formula, symmetry, case, experiment, theory, remark, result
orthorhombic ordered Ba₀.₅Ca₀.₅RhIn₂, "Amm2, no. 38", -, -, r²SCAN, -, real part of the dielectric function at 633 nm -1.5; dielectric loss factor ε″ at 633 nm wavelength 13
monoclinic SnPt₂Se₆, "C2/m, no. 12", "+1% [010] uniaxial strain, lateral dimensions fixed", -, rev-vdW-DF2, -, "reciprocal of the direction-averaged inverse hole effective mass 0.346 m_0; energy difference ΔE with respect to the unstrained lattice 0.892 meV per atom; σ (uniaxial, tension positive) 1.267 GPa"
double perovskite strontium yttrium ruthenate, -, -, -, r²SCAN, -, number of 4d electrons per yttrium atom in filled states 1.3; barycentre of the filled part of the Y 4d band referenced to the valence band edge Ev -3.03 eV; number of 4d electrons per ruthenium atom in filled states 5.5; barycentre of the filled part of the Ru 4d band referenced to the valence band edge Ev -4.18 eV; number of 2p electrons per oxygen atom in filled states 5.0; barycentre of the filled part of the O 2p band referenced to the valence band edge Ev -2.51 eV
monoclinic Ga₄AlAs₃N₂, "C2, no. 5", -, -, r²SCAN, -, ρ_calc 5.403 g/cc; average nearest-neighbor distance 2.110 Å; length of lattice vector a 11.35 Å; unit-cell edge length b 5.187 Å; c lattice constant 8.126 Å; conventional unit-cell parameter β 134.1 deg
CdI2-type zirconium ditelluride, -, "+4.5% [11̄00] uniaxial strain, lateral dimensions fixed", -, r2SCAN+D3(BJ), -, lowest optical-branch frequency at the BZ center (negative for an imaginary mode) 102.4 cm^-1
monoclinic Cu₂HgGeSe₃S, "Cm, no. 8", -, -, r²SCAN, -, ΔEf -0.32 eV/atom
monoclinic Ti₈C₃N₄, "C2/m, no. 12", "neutral Ti monovacancy (V_Ti) (next to 3 C and 2 N), 30-site supercell", -, OFR2, -, mean density of states in a window of roughly ±0.4 eV centred on EF 0.322 states/eV per atom
Immm Ti3B4(001) on Fm-3m KI(100), -, -, -, r2SCAN+rVV10, -, shortest nearest-neighbour distance across the interface 3.24 Å; dipole potential step across the interface 2.42 eV
tetragonal Ag₂BeSiS₄, "I4̄, no. 82", Al substituting for Be (Al_Be), -, r2SCAN with HSE06 band edges, -, (+/−) thermodynamic transition level above the valence band edge 3.04 eV; (+/−) thermodynamic transition level below the conduction band edge 0.34 eV
hexagonal Nb₂VFe₃, "P6₃/mmc, no. 194", -, -, r²SCAN, -, L* 82; color coordinate a* -1; b* (CIELAB color) 5; C*ab 5
Cd3TeSe2, Fdd2, "(010) surface, ending in Se over Cd2Te, from the bulk band edges", -, HSE, -, valence band maximum below the vacuum level 6.06 eV
cubic LiZrRuBi, "F4̄3m, no. 216", -, -, SCAN+rVV10, -, mean atomic volume 17.1 Å^3/atom
kagome-staircase manganese orthovanadate, -, "double counting: fixed, bands: pbesol, kelvin: 600", -, PBEsol+DMFT at 600 K with a fixed double counting, -, magnetic-ion contribution to the states at the poorer edge of the DMFT gap (0 if there is no gap or a wide band sets it) 2 %
film of LiF (100) on hexagonal Si₃N₄ (101̄0), -, -, -, r2SCAN+rVV10, -, interfacial work of separation 1.43 J/m²; shortest nearest-neighbour distance across the interface 1.71 Å; dipole potential step across the interface -3.77 eV
rhombohedral Na₃Tl₃SrI₈, "R3̄m, no. 166", -, -, r2SCAN+rVV10, -, formation energy relative to the convex hull 23 meV per atom; cohesive energy per atom 2.85 eV/atom; ρ_calc 4.98 g/cc; formation energy with SOC -1.204 eV/atom
monoclinic CaAuO₂, "C2/m, no. 12", -, -, r²SCAN, -, formation energy relative to the convex hull 84 meV per atom; cohesive energy per atom 4.51 eV/atom; ρ_calc 7.95 g/cc; formation energy with SOC -1.717 eV/atom
tetragonal mercury sulfide (HgS), "P4₂/mnm, no. 136", "(1 0 1) facet, t_film = 14.4 Å", bulk HgS (P3121): band gap = 2.1 eV (red form), HSEsol+SOC, -, computed Eg (direct) 2.917 eV
tetragonal AgZn₂AlSe₄, "I4̄2m, no. 121", Ag antisite on the Zn site (Ag_Zn), -, HSE, further charges may be stable, (0/−) thermodynamic transition level above the valence band edge 0.49 eV; (0/−) thermodynamic transition level below the conduction band edge 1.72 eV
triclinic CuClI, "P1, no. 1", "62% unlike-species pairs, P1 ordering", -, LDA, doubtful: it includes the strain energy of another functional's geometry, total energy with respect to the P1̄ configuration with 54% unlike-atom pairs 24.54 meV per atom
monoclinic La₆NiRu₂Cl₃, "C2/m, no. 12", -, -, r2SCAN+rVV10, -, unscreened Drude plasma energy 2.61 eV; smallest principal Drude plasma energy ħω_p 0.73 eV; lowest plasmon energy 11.05 eV; solar absorptance αs (opaque) 57 %; luminous transmittance T_lum for a 10 nm thin film 36 %; spectral extent of optical hyperbolicity 0.10 eV
trigonal In₂Ta₄MoSe₁₀, "P3̄m1, no. 164", -, -, "r2SCAN+rVV10, harmonic", -, "lowest zone-center optical phonon frequency from r2SCAN (imaginary modes shown as negative) 4 cm^-1; highest Γ-point phonon frequency without LO-TO splitting (r2SCAN) 290 cm^-1; ω_min at cell-doubling q-points (r2SCAN, negative if imaginary) -287 cm^-1; most negative phonon frequency with r2SCAN+rVV10 (imaginary shown as negative, 0 if no mode is imaginary) -287 cm^-1; max. phonon freq. (r2SCAN) 290 cm^-1"
monoclinic NaCrHfS₄, "P2/m, no. 10", -, -, r²SCAN, -, Cr–S nearest-neighbor distance 2.45 Å; Hf–S nearest-neighbor distance 2.53 Å; Na–S nearest-neighbor distance 2.87 Å
orthorhombic La₃ZnO, "Cmcm, no. 63", -, -, r2SCAN+rVV10, -, ΔEf -1.35 eV/atom
alpha-potassium tetrafluoroargentate(II), -, -, "volume = 17.95 Å³/atom (200 K, diffraction)", r²SCAN, -, mean atomic volume 17.6 Å^3/atom
InGa2AlSb4, R3m, -, -, HISS, -, computed E_gap 0.82 eV
film of Cu₂SnTe₃ (101) on CaAgAs (101̄0), -, -, -, r2SCAN+rVV10, -, shortest nearest-neighbour distance across the interface 2.36 Å; dipole potential step across the interface 0.46 eV
δ-Er2S3, P21/m, -, volume = 22.95 Å³/atom (diffraction), r²SCAN, -, mean atomic volume 23.1 Å^3/atom
PtS6Cl2, P-1, -, -, r2SCAN+rVV10, -, principal EFG component Vzz at the Cl site 22.4 ×10²¹ V/m²; EFG asymmetry parameter η at the Cl site 0.07; magnitude of the Cl quadrupole coupling constant 44.2 MHz; position of the highest-frequency peak in the chlorine NQR spectrum 22.1 MHz
orthorhombic C₆H₂Br₂N₂O, "P2₁2₁2₁, no. 19", pressure: 3 GPa, -, SOGGA11, -, computed E_gap 1.82 eV
monoclinic C₁₀H₈Cl₂N₂OPb, "C2, no. 5", -, -, r2SCAN+rVV10, -, χ (monolayer) 3.53 eV; layer thickness d (between outermost atomic centres) 6.44 Å; bulk layer spacing d 5.81 Å; closest interlayer contact distance 2.19 Å
tetragonal Co₄LiGaGe₂, "P4/mmm, no. 123", -, -, r²SCAN, -, length of lattice vector a 3.987 Å; c lattice constant 5.605 Å; ρ_calc 8.531 g/cc; average nearest-neighbor distance 2.431 Å
MoAlB MAB phase, -, -, -, r2SCAN+rVV10, -, net magnetic moment μ 0.00 μ_B/atom